Crystal; Space group; Functional; Result; experiment
TiVMo2O6; R3; r2SCAN meta-GGA; formation energy from the elements -2.35 eV atom⁻¹; -
lead hafnium oxide; Pnma; GGA-PBE; mean atomic volume 14.2 A^3/atom; PbHfO3 (Pbam): volume 14.12 Å³/atom (diffraction)
Y7C3OI6; Pmma; r2SCAN+rVV10; net spin moment 0.00 Bohr magnetons per atom; -
ThMn2Se4; I422; r2SCAN meta-GGA; "m*_DOS,e 1.17 m0; electron effective mass in the lightest direction 1.18 m0; maximum directional electron effective mass 1.29 m0; energy separation to the next conduction band at the CBM 0.72 eV; valence-band DOS effective mass 0.72 m0; m_h* along the lightest direction 0.55 m0"; -